compound; space group; functional; remark; result; observed
BaLaMgRuO₆; #216; DFT-r2SCAN; -; "maximum magnetic moment on an individual atom 1.52 μ_B; saturation magnetic polarisation J_s 0.00 T; magnetic energy difference ΔE = E_other − E_FM (lowest-energy other order) -47 meV per magnetic atom"; -
Mn₂CrTaO₆; #146; r²SCAN+U; -; "maximum magnetic moment on an individual atom 4.16 μ_B; saturation magnetic polarisation J_s 0.00 T; magnetic energy difference ΔE = E_other − E_FM (lowest-energy other order) -30 meV per magnetic atom"; -
PtF₂; #71; r²SCAN+rVV10; the magnetic order is undecided; "maximum magnetic moment on an individual atom 0.29 μ_B; saturation magnetic polarisation J_s 0.00 T; magnitude of the spin polarisation P at the Fermi energy 0.0 %; magnetic energy difference ΔE = E_other − E_FM (lowest-energy other order) -4 meV per magnetic atom"; -
YbCuP; #109; DFT-r2SCAN; -; "maximum magnetic moment on an individual atom 0.25 μ_B; saturation magnetic polarisation J_s 0.06 T; magnitude of the spin polarisation P at the Fermi energy 78 %; magnetic energy difference ΔE = E_other − E_FM (lowest-energy other order) 1 meV per magnetic atom"; -
MgFeMo₂O₈; #12; r²SCAN+U; -; "maximum magnetic moment on an individual atom 3.44 μ_B; saturation magnetic polarisation J_s 0.00 T; magnetic energy difference ΔE = E_other − E_FM (lowest-energy other order) -3 meV per magnetic atom"; -
Na₂IrO₃; #12; r²SCAN+rVV10; the magnetic order is undecided; "maximum magnetic moment on an individual atom 0.45 μ_B; saturation magnetic polarisation J_s 0.00 T; magnitude of the spin polarisation P at the Fermi energy 0.0 %; magnetic energy difference ΔE = E_other − E_FM (lowest-energy other order) -1 meV per magnetic atom"; ordered moment 0.22 μB (for Ir, zigzag order, neutron diffraction)
MnNiSbSe; #156; r²SCAN+rVV10; -; "maximum magnetic moment on an individual atom 3.92 μ_B; saturation magnetic polarisation J_s 0.00 T; magnitude of the spin polarisation P at the Fermi energy 0.0 %; magnetic energy difference ΔE = E_other − E_FM (lowest-energy other order) -23 meV per magnetic atom"; -
KNbI₃; #12; r²SCAN+rVV10; -; "maximum magnetic moment on an individual atom 1.43 μ_B; saturation magnetic polarisation J_s 0.00 T; magnetic energy difference ΔE = E_other − E_FM (lowest-energy other order) -159 meV per magnetic atom"; -
TiVAs₂; #164; DFT-PBEsol; -; "maximum magnetic moment on an individual atom 0.80 μ_B; saturation magnetic polarisation J_s 0.00 T; magnitude of the spin polarisation P at the Fermi energy 0.0 %; magnetic energy difference ΔE = E_other − E_FM (lowest-energy other order) -5 meV per magnetic atom"; -
Li₁₃Ni₂N₄; #156; DFT-r2SCAN; -; "maximum magnetic moment on an individual atom 0.67 μ_B; saturation magnetic polarisation J_s 0.00 T; magnitude of the spin polarisation P at the Fermi energy 0.0 %; magnetic energy difference ΔE = E_other − E_FM (lowest-energy other order) -28 meV per magnetic atom"; -
Zn2Ru2O7; P-31m; DFT-r2SCAN; -; "maximum magnetic moment on an individual atom 1.44 μ_B; saturation magnetic polarisation J_s 0.00 T; magnetic energy difference ΔE = E_other − E_FM (lowest-energy other order) -19 meV per magnetic atom"; -
BaFe₂O₂S₂; #53; DFT-r2SCAN; -; "maximum magnetic moment on an individual atom 3.26 μ_B; saturation magnetic polarisation J_s 0.00 T; magnetic energy difference ΔE = E_other − E_FM (lowest-energy other order) -549 meV per magnetic atom"; -
NaMn2SbTe; I41md; DFT-r2SCAN; -; "maximum magnetic moment on an individual atom 4.18 μ_B; saturation magnetic polarisation J_s 0.00 T; magnetic energy difference ΔE = E_other − E_FM (lowest-energy other order) -344.2 meV per magnetic atom"; -
LiCuFeF₆; #102; r²SCAN+U; -; "maximum magnetic moment on an individual atom 4.06 μ_B; saturation magnetic polarisation J_s 0.48 T; magnetic energy difference ΔE = E_other − E_FM (lowest-energy other order) -32 meV per magnetic atom"; -
FePd₆Al; #225; DFT-r2SCAN; -; "maximum magnetic moment on an individual atom 3.58 μ_B; saturation magnetic polarisation J_s 0.00 T; magnitude of the spin polarisation P at the Fermi energy 0.0 %; magnetic energy difference ΔE = E_other − E_FM (lowest-energy other order) -14.7 meV per magnetic atom"; -
KNiCrF₆; #131; DFT-PBE; -; "maximum magnetic moment on an individual atom 2.44 μ_B; saturation magnetic polarisation J_s 0.47 T; magnetic energy difference ΔE = E_other − E_FM (lowest-energy other order) 8.5 meV per magnetic atom"; -
V2MnBC2; Cmcm; DFT-PBE; -; "maximum magnetic moment on an individual atom 0.92 μ_B; saturation magnetic polarisation J_s 0.00 T; magnitude of the spin polarisation P at the Fermi energy 0.0 %; magnetic energy difference ΔE = E_other − E_FM (lowest-energy other order) -15 meV per magnetic atom"; -
Np₂Zn₁₇; #166; DFT-r2SCAN; -; "maximum magnetic moment on an individual atom 3.76 μ_B; saturation magnetic polarisation J_s 0.00 T; magnitude of the spin polarisation P at the Fermi energy 0.0 %; magnetic energy difference ΔE = E_other − E_FM (lowest-energy other order) -17 meV per magnetic atom"; -
Sc₂Bi; #129; r²SCAN+rVV10; the magnetic order is undecided; "maximum magnetic moment on an individual atom 0.36 μ_B; saturation magnetic polarisation J_s 0.07 T; magnitude of the spin polarisation P at the Fermi energy 12 %; magnetic energy difference ΔE = E_other − E_FM (lowest-energy other order) 3 meV per magnetic atom"; -
Mg2MnWO6; R3; r²SCAN+U; -; "maximum magnetic moment on an individual atom 4.10 μ_B; saturation magnetic polarisation J_s 0.00 T; magnetic energy difference ΔE = E_other − E_FM (lowest-energy other order) -3 meV per magnetic atom"; -
Fe₃Co₃SiP₂; #189; DFT-r2SCAN; -; "maximum magnetic moment on an individual atom 2.51 μ_B; saturation magnetic polarisation J_s 0.99 T; magnitude of the spin polarisation P at the Fermi energy 9 %; magnetic energy difference ΔE = E_other − E_FM (lowest-energy other order) 66 meV per magnetic atom"; -
WICl2; Cmcm; r²SCAN+U+rVV10; -; "maximum magnetic moment on an individual atom 1.85 μ_B; saturation magnetic polarisation J_s 0.00 T"; -
CdNiF₅; #15; r²SCAN+U; -; "maximum magnetic moment on an individual atom 0.91 μ_B; saturation magnetic polarisation J_s 0.00 T; magnetic energy difference ΔE = E_other − E_FM (lowest-energy other order) -6 meV per magnetic atom"; -
VP₂O₇; #4; r²SCAN+U; the magnetic order is undecided; "maximum magnetic moment on an individual atom 0.82 μ_B; magnetic energy difference ΔE = E_other − E_FM (lowest-energy other order) 0.0 meV per magnetic atom"; -
Mn₂AlB₂ MAB phase; -; DFT-PBE; -; "maximum magnetic moment on an individual atom 0.69 μ_B; saturation magnetic polarisation J_s 0.00 T; magnitude of the spin polarisation P at the Fermi energy 0.0 %; magnetic energy difference ΔE = E_other − E_FM (lowest-energy other order) -22 meV per magnetic atom"; ordered moment 0.71 μB (for Mn, at 1.6 K, by neutron diffraction)
EuNi₂Ge₂; #139; DFT-r2SCAN; -; "maximum magnetic moment on an individual atom 6.71 μ_B; saturation magnetic polarisation J_s 0.00 T; magnitude of the spin polarisation P at the Fermi energy 0.0 %; magnetic energy difference ΔE = E_other − E_FM (lowest-energy other order) -14 meV per magnetic atom"; -
NbI₃; #59; r²SCAN+D4; -; "maximum magnetic moment on an individual atom 0.59 μ_B; saturation magnetic polarisation J_s 0.00 T; magnetic energy difference ΔE = E_other − E_FM (lowest-energy other order) -9 meV per magnetic atom"; -
Gd2Ru5Ga9; I4/mmm; DFT-r2SCAN; -; "maximum magnetic moment on an individual atom 7.07 μ_B; saturation magnetic polarisation J_s 0.00 T; magnitude of the spin polarisation P at the Fermi energy 0.0 %; magnetic energy difference ΔE = E_other − E_FM (lowest-energy other order) -10 meV per magnetic atom"; -
Li2Fe3Mo3O8; C2/m; r²SCAN+U; the magnetic order is undecided; "maximum magnetic moment on an individual atom 3.44 μ_B; saturation magnetic polarisation J_s 0.00 T; magnetic energy difference ΔE = E_other − E_FM (lowest-energy other order) -29 meV per magnetic atom"; -
MnTe₂; #58; r²SCAN+rVV10; -; "maximum magnetic moment on an individual atom 4.28 μ_B; saturation magnetic polarisation J_s 0.00 T; magnitude of the spin polarisation P at the Fermi energy 0.0 %; magnetic energy difference ΔE = E_other − E_FM (lowest-energy other order) -63.4 meV per magnetic atom"; MnTe2 (pyrite, Pa-3): ordered moment 5 μB (for Mn)
AcCmO₃; #156; DFT-r2SCAN; -; "maximum magnetic moment on an individual atom 6.26 μ_B; saturation magnetic polarisation J_s 0.00 T; magnetic energy difference ΔE = E_other − E_FM (lowest-energy other order) -8 meV per magnetic atom"; -
Li₂FeGaO₄; #121; DFT-r2SCAN; -; "maximum magnetic moment on an individual atom 3.69 μ_B; saturation magnetic polarisation J_s 0.00 T; magnetic energy difference ΔE = E_other − E_FM (lowest-energy other order) -14 meV per magnetic atom"; -